Computed values

- Al16 Hf6 Os7 [Fm-3m]: r2SCAN atomic volume 16 Å³/atom
- O12 Ti1 Tl2 W3 [R-3m]: r2SCAN atomic volume 15 Å³/atom
- Te2 V1 [P-3m1]: r2SCAN+rVV10 atomic volume 26 Å³/atom [lab value: Te2 V1 (C2/m): volume = 24.47 Å³/atom (diffraction)]
- Se2 Te1 [R-3m]: r2SCAN+rVV10 atomic volume 28 Å³/atom
- Ge2 Mg1 S2 Se1 [Immm]: r2SCAN atomic volume 20 Å³/atom
- CsGaBr4 [Pnma]: r2SCAN+rVV10 atomic volume 37 Å³/atom
- Mo1 S2 Se2 V1 [P3m1]: r2SCAN+D3(BJ) atomic volume 19 Å³/atom
- Ge3 S2 Se2 Sn1 [R3m], P = 3 GPa: LDA atomic volume 20 Å³/atom
- KCoScCl6 [C2]: r2SCAN+U+rVV10 atomic volume 27 Å³/atom
- As2 Ca1 Mg2 [P-3m1]: r2SCAN atomic volume 23 Å³/atom [lab value: volume = 23.26 Å³/atom (diffraction)]
- Bi1 S3 Sc4 [Pmmm]: PBEsol atomic volume 19 Å³/atom
- Sn3PO4F3 [R3]: SevenNet-0 (machine-learned potential) atomic volume 19 Å³/atom [lab value: volume = 17.34 Å³/atom (diffraction)]